Calculated properties

In experiments on AgGaSe2 (I-42d), the standard entropy is 159.6 J/(mol K) (298 K, EMF) and the volume is 24.42 Å³/atom (diffraction).
Task: estimate the self-consistent phonons (a learned potential corrected by r²SCAN, on DFT's structure as the potential relaxed it when warm) result for chalcopyrite AgGaSe2 (I-42d).
Answer: vibrational entropy at 300 K by SCPH in a potential corrected to r2SCAN 163.2 J/(mol K), vibrational free energy at 300 K from SCPH with an r2SCAN-corrected potential -45.9 meV/atom, volume at 300 K from SCPH with an r2SCAN-corrected machine-learned potential 25.06 Å^3/atom and σ^A (300 K, SCPH, r²SCAN-corrected ML potential) 0.29

Task: estimate the self-consistent phonons (a learned potential corrected by r²SCAN, on DFT's structure as the potential relaxed it when warm) result for orthorhombic Ca3In2O6 (Pbam, #55) (temperature: 300).
Answer: vibrational entropy at 300 K by SCPH in a potential corrected to r2SCAN 231 J/(mol K), dynamical stabilization temperature (SCPH, r2SCAN-corrected potential) 0.0 K and anharmonicity score at 300 K for classical nuclei from SCPH with an r²SCAN-corrected ML potential 0.20